Simulation summary

compound & symmetry & case & theory & result & observed \\
\hline
WMn2 & P63/mmc & - & r2SCAN & partial DOS of W 5d states at E$_{F}$ per eV and W atom 0.66; partial DOS of Mn 3d states at E$_{F}$ per eV and Mn atom 0.63 & - \\
Rh4AgLi & Pmmm & +3.6% shear strain between [010] and [001] & WC & mean density of states in a window of roughly ±0.2 eV centred on E$_{F}$ 1.216 states/eV per atom; E$_{strained}$ − E$_{unstrained}$ 5.497 meV per atom; σ$_{shear}$ 3.523 GPa & - \\
YbMn(PO$_{4}$)$_{2}$ & P$\bar{1}$ & - & r2SCAN+U shifted to the HSE06 gap & n$_{∞}$ 1.77; ε$_{∞}$ 3.14; index of refraction at 589 nm 1.81; birefringence in the long-wavelength limit 0.141; optical anisotropy Δn (589 nm) 0.179; V-number 20 & - \\
Cs$_{2}$AgSc$_{3}$F$_{12}$ & R$\bar{3}$m & - & HSE06 & calculated E$_{g}$ 5.52 eV & - \\
TaCo2Ni & P4/mmm & - & r2SCAN-L & mean density of states in a window of roughly ±0.2 eV centred on E$_{F}$ 0.388 states/eV per atom; average electron speed at the Fermi level 2.867 10⁵ m/s; degree of spin polarisation around E$_{F}$ -82.13 %; maximum site-projected spin moment 0.517 Bohr magnetons & - \\
CdZn3O4 & I-42m & (100) surface, 11.7 Å film & r2SCAN & calculated minimum direct band gap 0.622 eV & CdZn3O4 (alloy, P63mc): band gap 2.46 eV (film, near-band-edge luminescence) \\
Pa$_{2}$OF$_{8}$ & C2/m & - & HSE06 & calculated E$_{g}$ 5.51 eV & - \\
NpCr2Si2 & I4/mmm & - & r2SCAN & magnetisation μ$_{0M}$ 0.49 T & - \\
K3Sr2SbO6 & C2/m & - & r2SCAN shifted to the HSE06 gap & n$_{∞}$ 1.75; ε$_{∞}$ 3.07; index of refraction at 589 nm 1.78; birefringence in the long-wavelength limit 0.029; optical anisotropy Δn (589 nm) 0.031; V-number 36 & - \\
YZnWO$_{5}$(100) slab & Pbam & - & r2SCAN & surface energy σ 0.82 J m-2 & - \\
SrAs$_{2}$O$_{4}$(40$\bar{1}$) slab & C2 & As termination above O, O, O, As, Sr, O and As, from the bulk band edges & r2SCAN+rVV10 & E$_{vac}$ − E$_{CBM}$ 2.06 eV & - \\
Ba$_{2}$V$_{5}$O$_{9}$ & P4/mmm & - & r2SCAN+U & shear modulus G 109 GPa; tensile modulus 269 GPa; ν 0.23; mass density 5.88 g/cm³; hydrostatic bulk modulus 163 GPa; universal elastic anisotropy (A$_{U}$) 0.08 & - \\